Simulation summary

ZnSnAs2(110) [I-42d] with a CdSnP2(110) [I-42d] overlayer by r2SCAN+rVV10 -> work per unit area to separate the interface into two free surfaces 1.63 J m-2, minimum atom–atom distance between film and substrate 2.37 angstrom, interfacial dipole 0.0437 eV
chalcopyrite CuAlTe2, temperature: 300 by r2SCAN+rVV10 -> r2SCAN Boltzmann-transport lattice thermal conductivity κl along the best-conducting direction at 300 K 11.13 W m⁻¹ K⁻¹, Tr(κL)/3 of the isotopically pure material at 300 K (BTE, r2SCAN functional) 11.28 W m⁻¹ K⁻¹, Γ_4ph/Γ_total of heat-carrying phonons at 300 K (r2SCAN, BTE) 16.6 %, phonon MFP at 50% of cumulative κL at 300 K from the Boltzmann transport equation with r2SCAN 195.8 nm, r2SCAN phonon thermal conductivity in the a direction at 300 K from Boltzmann transport theory 11.13 W m⁻¹ K⁻¹, lattice contribution to the thermal conductivity along b at 300 K (Boltzmann transport, r2SCAN meta-GGA) 11.13 W m⁻¹ K⁻¹ [expt.: thermal conductivity 5.6 W/(m K) (300 K, less the electrons' part)]
W(110)/TiSi2(010) (C49 structure) interface by r2SCAN+rVV10 (remark: this method failed its lab check) -> reversible work per unit area to separate the interface into two free surfaces 4.54 J m-2, work of adhesion (limited to the metal's work of cohesion) 4.54 J m-2, wetting angle 81 deg
CsAgCl2 (P4/nmm) by r2SCAN+rVV10 -> percentage lattice strain Δa/a at 1% volume dilatation 0.35, percent c-axis strain at 1% volumetric strain 0.31
V2O5 (P21/c), holes by r2SCAN + spin-orbit coupling (remark: The holes are so heavy that they may hop rather than move in bands, which the calculation assumes) -> largest ratio of power factor to scattering time at 300 K 18 ×10¹⁰ W/(m K² s), largest ratio of power factor to scattering time at 600 K 23 ×10¹⁰ W/(m K² s), largest ratio of power factor to scattering time at 900 K 22 ×10¹⁰ W/(m K² s)
cubic Zn2TiO4 (Fd-3m) by DFT-r2SCAN -> Frohlich coupling strength for holes 2.58, E_bind of the hole polaron 196 meV, polaron effective mass mp* (holes) 2.8 m0, mean longitudinal optical phonon energy 73 meV
orthorhombic Yb2CuGe6 (Amm2) by DFT-r2SCAN -> number of 4s electrons per germanium atom in filled states 1.3, occupied Ge 4s band center relative to the Fermi level -8.51 eV, number of 4p electrons per germanium atom in filled states 2.7, occupied Ge 4p band center relative to the Fermi level -3.24 eV
monoclinic Rb3Ba2NpO6 (C2/m) by DFT-r2SCAN -> size of the spin moment per neptunium atom with spin-orbit interaction included 1.70 μ_B, net μ_spin (SOC) 1.87 μB per formula unit